Computed values

calcium acetylide (CaC₂) (No. 139) | PBE0 | volume: 16.0 Å^3/atom; vs experiment: CaC2 (P-1): volume = 16.32 Å³/atom (diffraction)
Y₂TaRh₄Ge₃ (No. 115) | DFT-r2SCAN | volume: 17.9 Å^3/atom
Mg₈Sn₃Ge (No. 221) | DFT-r2SCAN | volume: 24.7 Å^3/atom
RbCuS₂ (No. 63) | DFT-r2SCAN | volume: 30.8 Å^3/atom
HfZr₂PdNi₃P₄ (No. 6) | DFT-r2SCAN | volume: 15.1 Å^3/atom
Y₃PdNiCuSi₃ (No. 174) | HISS | volume: 17.6 Å^3/atom
Ga₂TeSe₂ (No. 109) | r²SCANh | volume: 29.0 Å^3/atom; vs experiment: volume = 28.26 Å³/atom (diffraction)
BeZn2CdSeTe3 (Pm), at 2 GPa | DFT-PBEsol | volume: 25.5 Å^3/atom
RbDy2CuSe4 (Cmcm) | r²SCAN+rVV10 | volume: 25.7 Å^3/atom; vs experiment: volume = 25.94 Å³/atom (diffraction)
Ti₂SnO₆ (No. 136) | DFT-HSE06 | volume: 10.9 Å^3/atom
AuPd (No. 187) | DFT-PBEsol (remark: doubtful) | volume: 15.8 Å^3/atom
LaIn₂ (No. 191) | DFT-r2SCAN | volume: 28.3 Å^3/atom